Simulation summary

xenotime YPO4 in I41/amd by r²SCAN -> energy gain upon hole self-trapping 0.53 eV, self-trapped hole level depth 1.68 eV
tetragonal GeS₂ in No. 122, (110) facet, 7.9 Å thin film by HSE06@PBE -> surface IP 7.38 eV
zinc-blende AlAs in F-43m by LDA (remark: without LO-TO splitting) -> highest Γ-point phonon frequency 359 cm⁻¹ [lab value: highest zone-centre phonon 363 cm⁻¹ (zinc blende, Raman)]
hexagonal CsCrTe₂ in No. 194 by r²SCAN -> calculated bandgap energy 0.84 eV
MoFeP in P-62m by r²SCAN -> density 8.29 g/cm3, DOS at the Fermi level 0.81 per eV per atom
Cu3Mn2O4F2 in C2/m by r²SCAN+rVV10 -> energy of the lowest non-ferromagnetic order relative to the ferromagnetic state 81.9 meV per magnetic atom
HfTaNbN3 in I4mm by GGA-PBE -> DOS near EF (about ±0.2 eV) 0.358 states/eV per atom
L12 ZrIr₃, biaxially strained by -1.5% in the (001) plane by GGA-PBEsol -> phonon-limited basal-plane resistivity at 300 K 8.669 μΩ·cm, c-axis resistivity due to electron-phonon scattering at 300 K 9.045 μΩ·cm, λe-ph 0.330, average distance an electron travels between collisions at 300 K 11.32 nm
HfWO5 in I4mm, at 8 GPa by HSE06@PBE -> calculated bandgap energy 3.46 eV
hexagonal RhCo in No. 187, (112̄0) facet, 8.0 Å thin film by GGA-PBE -> DOS near EF (about ±0.2 eV) 1.400 states/eV per atom, spin polarisation near the Fermi level -31.82 %, highest spin magnetic moment among all atomic sites 2.066 μB
trigonal BaZrTeO₆ in No. 149 by r²SCAN -> bulk modulus B 89 GPa
trigonal In₃GaAl₂As₆ in No. 156, neutral Al vacancy (V_{Al}) (site 2 of 2), 36 atoms per supercell, pure elements as reference by SevenNet-l3i5 (machine-learned potential) -> formation enthalpy 2.61 eV
Na2As2SeS3 in P1 by HSE -> calculated minimum direct energy gap 2.00 eV
hexagonal Ti₃ZnB₄ in No. 187 by r²SCAN -> atomic volume 10.7 Å3/atom
orthorhombic NaLi₂H₃ in No. 71 by r²SCAN -> density 1.10 g/cm3, cohesive energy per atom 2.24 eV atom⁻¹
rhombohedral BeHgS₂ in No. 160, +3.6% [0001] uniaxial strain, lateral dimensions fixed by LAK -> reciprocal of the direction-averaged inverse hole effective mass 0.419 m_e, elastic strain energy 13.28 meV atom⁻¹, stress along the uniaxial loading direction (positive for tension) 5.734 GPa
tetragonal PbS₂ in No. 140 by HSE -> calculated bandgap energy 0.53 eV
tetragonal Mg₃VO₄ in No. 123 by r²SCAN -> maximum local magnetic moment 2.12 μB, magnetization 0.00 T, energy of the lowest non-ferromagnetic order relative to the ferromagnetic state -259 meV per magnetic atom
monoclinic Mg₃As₂ in No. 12 by PET-OMAD-S (machine-learned potential) -> atomic volume 21.0 Å3/atom [lab value: Mg3As2 (Pn-3m): volume 22.70 Å³/atom (diffraction)]
Al2PSb in P-4m2 by GGA-PBEsol -> isotropic aggregate VS 3.202 km/s, Debye temperature ΘD from the average sound velocity 365.7 K
tetragonal YRh₂Si₂ in No. 139 by r²SCAN -> DOS near EF (about ±0.2 eV) 0.412 states/eV per atom, directionally averaged bare plasma frequency 4.277 eV, Drude ħω_p (ab-plane component) 3.659 eV, free-carrier plasma energy in the c direction 5.301 eV, direction-averaged resistivity scaling figure of merit (ρ0λ) 15.87 10⁻¹⁶ Ω m², ab-plane ρ × λ 19.84 10⁻¹⁶ Ω m²
tetragonal NaAlO₂ in No. 122 by r²SCAN, for one domain at 0 K -> absolute c-axis piezoelectric strain coefficient d33 0.0 pC/N
cubic PtSiS in No. 198 by HSE -> calculated minimum direct energy gap 2.21 eV
orthorhombic CsLuI₂Cl₂ in No. 63 by r²SCAN+rVV10 -> calculated minimum direct energy gap 4.60 eV
trigonal MnNbI₄ in No. 164 by r²SCAN+U+rVV10 -> density 5.41 g/cm3
CaCu2S2 in I41/amd, temperature: 300 by PET-OMat, anharmonic (SCPH), on a structure that the potential relaxed and DFT didn't -> MLIP-based SCPH lowest static phonon frequency of the superlattice at 300 K -18 cm⁻¹, static ω of the softest cell-doubling phonon (T = 300 K, SCPH, ML potential) -17 cm⁻¹, anharmonicity measure σ^A at 300 K (SCPH, MLIP) 0.43
rhombohedral PbGeSeTe in No. 160 by HSE06@PBE -> calculated bandgap energy 0.73 eV
rock salt CsCl by LDA -> polycrystalline Poisson's ratio ν (Hill average) 0.330, aggregate compressional wave velocity VP 2.836 km/s, isotropic aggregate VS 1.428 km/s, Debye temperature ΘD from the average sound velocity 141.7 K [lab value: CsCl (CsCl type, Pm-3m): longitudinal speed of sound 2.82 km/s (286 K, Hill average from single-crystal constants, ultrasonic pulse), transverse speed of sound 1.594 km/s (286 K, Hill average from single-crystal constants, ultrasonic pulse); CsCl (Pm-3m): Debye temperature 166 K; CsCl (cubic, Pm-3m): Poisson's ratio 0.27 (polycrystal, 293 K)]
PbGe2Br3Cl3 in P3 by optB86b-vdW -> ΔHf -0.88 eV atom⁻¹
hexagonal SrInGa in No. 194 by r²SCAN -> density 5.15 g/cm3, cohesive energy per atom 2.89 eV atom⁻¹, DOS at the Fermi level 0.45 per eV per atom
orthorhombic Y₂(CO₃)₂(SO₄) in No. 43 by r²SCAN -> ΔHf -2.36 eV atom⁻¹
cubic RbAlO₂ in No. 227 by r²SCAN -> atomic volume 16.1 Å3/atom [lab value: volume 15.47 Å³/atom (diffraction)]